Simulation summary

formula & symmetry & system & theory & average volume per atom [Å³/atom] & expt. \\
\hline
ThMnSi & Pnma & - & SCAN & 20.2 & - \\
InAlO3 & P63/mmc & - & LDA & 10.6 & - \\
MgTi2S4 & C2/m & - & r²SCAN & 18.4 & - \\
Si2Ge3 & R-3m & - & LDA & 21.4 & - \\
K4ZnSb2 & R-3m & (10-10) biaxial strain, ε = +1% & r2SCAN+D4 & 42.9 & - \\
TlPaS3 & R-3 & - & r2SCAN+rVV10 & 29.6 & - \\
WMo3B4 & Amm2 & - & r²SCAN & 10.3 & - \\
CaY2ZrO6 & R3 & - & SevenNet-0+D3(BJ) (machine-learned potential) & 14.2 & - \\
CaAgZn & C2/m & - & r²SCAN & 21.8 & - \\
HfNb9 & P4/mmm & - & r²SCAN & 18.4 & - \\
NbRhPt3 & Cmcm & - & r²SCAN & 15.3 & - \\
sodium hexahydroxostannate & R-3 & - & r2SCAN+rVV10 & 9.2 & - \\
Cu2B2S3Se & Pc & uniaxial strain ∥ [100]: +1.5% & r²SCAN & 14.8 & - \\
Zr2Co3Cu & P63/mmc & - & r²SCAN & 14.3 & - \\
C30H34Co2N4O8 & P-1 & - & r2SCAN+rVV10 & 8.8 & - \\
BSH & P21/m & - & r2SCAN+D3(BJ) & 13.1 & - \\
Rb2SrMnF6 & Fm-3m & - & r2SCAN+U & 17.9 & - \\
Ta9Sn2Pb & C2/m & (100) biaxial strain, ε = -2.4% & PET-OMAD-S (machine-learned potential) & 18.2 & - \\
LiErIn2Cl6 & P21/c & - & r2SCAN+rVV10 & 25.7 & - \\
C32H28CaO14PbS4 & C2/m & - & r2SCAN+rVV10 & 10.4 & - \\
Zr2WSi6 & C222 & - & SevenNet-0 (machine-learned potential) & 15.4 & - \\
Ba2SrPbTe2S2 & P2/m & - & r²SCAN & 35.4 & - \\
KLa2NbO6 & C2/m & (001) biaxial strain, ε = +1% & r²SCAN & 16.0 & - \\
PrNi5 & P6/mmm & - & HSEsol & 13.6 & volume 14.17 Å³/atom (diffraction) \\
Hg8S6TeSe & Pm & - & vdW-DF3-opt1 & 27.4 & - \\
CaLa4Ir & P21/m & - & r²SCAN & 36.6 & - \\
AgAuZnCl4 & I-4 & - & GGA-PBEsol & 26.2 & - \\
PdSnSe2 & Pmn21 & - & r²SCAN & 22.1 & - \\
moganite (silicon dioxide) & C2/c & - & r²SCAN & 12.6 & volume 12.67 Å³/atom (298 K, diffraction) \\
HgGeSb2 & I-42d & - & r2SCAN+rVV10 & 31.0 & - \\
Hf2PdCu3Al2 & P3m1 & - & r²SCAN & 15.5 & - \\
V2Ru2SbAs & Pm & - & r²SCAN & 17.0 & - \\